Q: What does r2SCAN meta-GGA give for Y2IrSi3 [P63/mmc]?
A: The Y 4d projected DOS at the Fermi level (states/eV per Y atom) is 0.31, the Ir 5d projected DOS at the Fermi level (states/eV per Ir atom) is 0.26 and the Si 3p projected DOS at the Fermi level (states/eV per Si atom) is 0.14.

Q: What does r2SCAN+rVV10 give for C13H12N4O7 [P-1]?
A: The Bader volume averaged over C sites is 9.1 Å³, the Bader volume averaged over H sites is 5.0 Å³, the Bader volume averaged over O sites is 16.2 Å³ and the Bader volume averaged over N sites is 10.5 Å³.

Q: What does r2SCAN shifted to the HSE06 gap give for hexagonal BaMnS₃ [No. 194]?
A: The theoretical absorption onset energy minus bandgap is 0.61 eV, the direct absorption onset at α = 10 μm⁻¹ is 1.72 eV, the optical absorption coefficient for vertical transitions at a wavelength of 589 nm is 17 per μm and the photovoltaic efficiency limit of a 0.5 μm film from direct optical transitions is 13.4 %.

Q: What does r2SCAN0 give for orthorhombic Ba₄B₁₁O₂₀F [No. 36]?
A: The length of lattice vector a is 18.753 Å, the lattice parameter b is 10.684 Å and the c-axis lattice parameter is 8.611 Å.
In the lab, it shows a = 18.811, b = 10.715, c = 8.603 Å (296 K, diffraction, on the paper's own axes).

Q: What does r2SCAN + SOC give for positive charge carriers (holes) in monoclinic ordered Bi₂Se₀.₅S₂.₅ [No. 12] (remark: The undoped crystal's own electrons and holes change the coefficient by 10 μV/K or more up to 10¹⁸ per cm³ at 300 K, up to 10²⁰ at 600 K and up to 10²⁰ at 900 K, and the second set's often at heavier doping and lower temperature too. Those values, of which some even have their sign reversed, hang on the gap, and on giving electrons and holes the same relaxation time. r2SCAN usually makes a gap too narrow. HSE06 gives these bands a gap of 0.44 eV)?
A: The Seebeck coefficient at 900 K and a carrier concentration of 1e+18 cm⁻³ is -162 μV/K, the Seebeck coefficient at 900 K and a carrier concentration of 1e+19 cm⁻³ is -152 μV/K and the Seebeck coefficient at 900 K and a carrier concentration of 1e+21 cm⁻³ is 188 μV/K.

Q: What does MACE-MPA-0 (machine-learned potential) give for rhombohedral ordered Ge₀.₈Sn₀.₂S₀.₈Te₀.₂ [No. 160] (remark: doubtful: it relaxed to a cell whose proportions differ from the given one's by over 8%)?
A: The bulk modulus is 37 GPa.

Task: estimate the r2SCAN meta-GGA result for cubic RhN [No. 225].
Answer: theoretical bandgap energy 0.00 eV

Q: What does r2SCAN meta-GGA give for tetragonal Sc₃S₄ [No. 139]?
A: The bare plasma frequency ωpl is 3.65 eV, the square root of the mean-square Fermi velocity is 6.17 ×10⁵ m/s, the ρλ is 23.1 ×10⁻¹⁶ Ω m², the lowest plasma frequency ωp is 3.14 eV, the maximum plasma frequency is 3.88 eV and the resistivity × MFP along the best axis is 21.3 ×10⁻¹⁶ Ω m².

Q: What does r2SCAN+rVV10 give for Tl2PtI5 [Fmmm]?
A: The Bader volume averaged over Tl sites is 32.2 Å³, the Bader volume averaged over Pt sites is 19.6 Å³ and the Bader volume averaged over I sites is 44.7 Å³.

Task: estimate the r2SCAN + SOC result for triclinic C₁₂H₁₁Br₂HgN₃O₂ [No. 2].
Answer: VB spin splitting 0.00 meV, coefficient α of the SOC-induced valence-band spin splitting 0.00 eV Å, CB spin splitting 0.00 meV and CB spin-splitting coefficient α 0.00 eV Å

Task: estimate the r2SCAN+rVV10 with HSE06 band edges result for the point defect V_{Sb} in monoclinic Rb₃Sb₂Br₉ [No. 14] (at (0.32, 0.51, 0.15) on a 4e lattice site) (remark: further charges may be stable).
Answer: (2-/3-) thermodynamic transition level above the valence band edge 1.73 eV and (2-/3-) thermodynamic transition level below the conduction band edge 1.03 eV

Task: estimate the rVV10 result for rhombohedral ZrTeFI [No. 160] (remark: without LO-TO splitting).
Answer: ω_max(Γ) 299 cm-1